formula	symmetry	method	phonon entropy at 50 K [J/(mol K)]	phonon entropy at 100 K [J/(mol K)]	phonon entropy at 200 K [J/(mol K)]	phonon entropy at 298 K [J/(mol K)]	phonon entropy at 600 K [J/(mol K)]	phonon entropy at 1000 K [J/(mol K)]	expt.
lanarkite-type dilead molybdate (Pb2MoO5)	-	r2SCAN	43.2	99.2	183.2	243.2	365.6	463.2	standard entropy 245 J/(mol K) (powder, 298.15 K, integrated low-temperature heat capacity)
Hg2OCl	C2/c	r2SCAN	32.4	70.4	122.4	157.6	224.0	274.4	-
BaGd2PdO5	P4/mbm	r2SCAN	20.7	72.0	164.7	235.8	378.0	488.7	-
SrSnS2	P21/c	r2SCAN+rVV10	19.6	54.0	108.0	144.8	212.4	262.8	-
nickel perchlorate (Ni(ClO4)2)	R-3	r2SCAN+rVV10	15	54	129	190	336	461	-
FeAuO4	I41md	r2SCAN+U	4.8	24.0	69.0	109.2	197.4	270.0	-
chalcopyrite InGaSb2	-	r2SCAN+rVV10	28.4	68.0	125.6	163.2	231.2	282.0	-
AgCd2AlTe4	I-42m	r2SCAN+rVV10	77.6	164.8	282.4	356.8	493.6	595.2	-